Calculated properties

BiHf2Sc2Sb (I4mm, no. 107) by r2SCAN meta-GGA → energy of formation -0.60 eV/atom
Be2Ag4SiGeS8 (Amm2) by MS1 → energy of formation -0.45 eV/atom
WMo2Hf3N6 (R32, no. 155) by DFT (PBEsol) → energy of formation -0.98 eV/atom
Sn5Zn2MgO8 (Pmm2, no. 25) by r2SCAN+rVV10 → energy of formation -1.48 eV/atom
W2TaTi (Imm2, no. 44) by r2SCAN meta-GGA → energy of formation -0.06 eV/atom
α-bismuth oxide (P21/c, no. 14) by SCAN → energy of formation -1.13 eV/atom; vs experimental value: formation enthalpy -574 kJ/mol (monoclinic, 298 K)
IrNi4Zr (F-43m, no. 216) by r2SCAN meta-GGA → energy of formation -0.39 eV/atom
ReHfS2Te2 (P3m1, no. 156) by rVV10 → energy of formation -0.50 eV/atom
Sc2Rb2F4Br3Cl (I4mm, no. 107) by r2SCAN+D3(BJ) → energy of formation -3.15 eV/atom
In4HgAs4Se (R3m, no. 160) by r2SCAN meta-GGA → energy of formation -0.37 eV/atom
CuCo2MnN (P4/mmm, no. 123) by PET-OMat-S (machine-learned potential) → energy of formation -0.09 eV/atom
Al2Pd4Mg3 (P-3m1, no. 164) by r2SCAN meta-GGA → energy of formation -0.73 eV/atom
hexagonal magnesium diboride by revTPSS → energy of formation -0.15 eV/atom; vs experimental value: formation enthalpy -0.178 eV/atom (calorimetry)
NpTl2Cl6 (P21/c, no. 14) by r2SCAN+rVV10 → energy of formation -1.81 eV/atom
In5Ti4Sc (P4/mmm, no. 123) by DFT (PBEsol) → energy of formation -0.27 eV/atom
K2CuMn2(SH)S3 (Cm) by r2SCAN meta-GGA → energy of formation -0.99 eV/atom
cotunnite-type PbBr2 (Pnma) by r2SCAN, corrected for spin-orbit coupling → energy of formation -0.96 eV/atom; vs experimental value: formation enthalpy -66.2 kcal/mol (PbCl2 type, 298 K)
germanium carbide (P-4m2, no. 115) by optB86b-vdW (remark: doubtful: it includes the strain energy of another functional's geometry) → energy of formation 1.03 eV/atom
Sn3Ce4Si (Pm, no. 6) by r2SCAN meta-GGA → energy of formation -0.75 eV/atom
NaTeO3 (P21/c, no. 14) by r2SCAN+rVV10 → energy of formation -1.39 eV/atom
Al4InAsPSb3 (P1, no. 1), ordering with P1 symmetry, 80% of pairs unlike by HSE06 hybrid DFT → energy of formation -0.37 eV/atom
orthorhombic calcium silicon nitride by OFR2 → energy of formation -1.32 eV/atom
RuRh4Ni5 (P3m1) by DFT (PBEsol) → energy of formation 0.10 eV/atom
Al2Ga2BN5 (Imm2, no. 44) by vdW-DF-C09 (remark: doubtful: it includes the strain energy of another functional's geometry) → energy of formation -1.13 eV/atom